DFT results

Within r²SCAN+rVV10, Ca(OH)$_2$·H$_2$O (C2/m) is found to have a cell volume per atom of 9.4 Å^3/atom.
AsH$_2$LiO$_4$ (Fdd2) was studied in r²SCAN+rVV10, where its net magnetic moment μ equals 0.00 Bohr magnetons per atom.
SZn (P3m1) was studied in r2SCAN, where its cell volume per atom equals 19.6 Å^3/atom. In the lab, SZn (P3m1) shows a volume of 19.78 Å³/atom (diffraction).
rock-salt ZrC (Fm-3m) (+1.5% biaxial strain in the (001) plane) was studied in r2SCAN, where its cell volume per atom equals 13.4 Å^3/atom. Experimentally, unstrained ZrC (Fm-3m) has a volume of 12.98 Å³/atom (298 K, diffraction).
K$_2$O$_7$Ti$_3$ (P2$_1$/m) was studied in r²SCAN+rVV10, where its net magnetic moment μ equals 0.00 Bohr magnetons per atom.
Ag$_3$C$_6$IrN$_6$ (Im$\bar{3}$m) was studied in r2SCAN, where its D$_{calc}$ equals 2.01 g/cm³, its E$_{hull}$ (compound itself excluded from the hull) equals 332 meV/atom and its crystal binding energy relative to isolated atoms equals 5.31 eV/atom.
Within r2SCAN, AlB2-type B$_2$Zr (at p = 2.5 GPa) is found to have an electronic DOS in a window of about ±0.2 eV centered on the Fermi energy of 0.094 states/eV per atom, a direction-averaged ω$_p$ of 4.584 eV, a bare in-plane plasma frequency ω$_p$,ab of 4.650 eV, a c-axis Drude plasma frequency of 4.450 eV, a direction-averaged ρλ of 22.62 10⁻¹⁶ Ω m² and a basal-plane ρλ of 22.00 10⁻¹⁶ Ω m².
K2CoBr4 (P21/m) was studied in r²SCAN+U, where its calculated E$_g$^dir equals 3.24 eV.
ZnBe4S5 (Cm) (temperature: 300, bands: hse06, carriers: holes, doping: 19) was studied in strained cells' levels (r²SCAN, without spin-orbit coupling), where its deformation potential constant for holes equals 3.4 eV.
Within HSE03, delafossite CuGaO2 (R-3m) is found to have a calculated E$_g$^dir of 3.517 eV. In the lab, CuGaO2 (Pna21) shows a band gap of 1.47 eV (powder, diffuse reflectance absorption edge).
hexagonal SnTi$_3$ was studied in rev-vdW-DF2 (remark: doubtful: it includes the strain energy of another functional's geometry), where its formation energy from the elements equals -0.32 eV/atom.
Within PBEsol, CoAl (R-3m) is found to have an arithmetic mean of the Voigt and Reuss shear moduli of 125.8 GPa, an E$_{VRH}$ of 310.4 GPa, an elastic stiffness c11 of 379.2 GPa, an elastic stiffness c12 of 112.9 GPa, an elastic stiffness c13 of 92.25 GPa and an elastic stiffness c33 of 397.9 GPa. Measurements on Co0.4989Al0.4989 (alloy, B2, Pm-3m) find a Young's modulus of 296 GPa (polycrystal, 298 K, piezoelectric ultrasonic composite oscillator).
Within r2SCAN, CGa$_2$Nb$_2$ (R$\bar{3}$m) is found to have a net magnetic moment μ of 0.00 Bohr magnetons per atom.
Within LDA, RhRu (P3m1) is found to have an electronic DOS in a window of about ±0.2 eV centered on the Fermi energy of 1.008 states/eV per atom and a mean Fermi speed of 4.883 10⁵ m/s.
Within r2SCAN, Bi$_2$Mg (Cmcm) is found to have a cell volume per atom of 28.5 Å^3/atom.
CrF$_6$Lu (Fm$\bar{3}$m) was studied in r²SCAN+U, where its largest atomic magnetic moment equals 2.41 μB, its μ_0M_s equals 0.00 T and its E(lowest non-FM order) − E(FM) equals -1 meV per magnetic atom.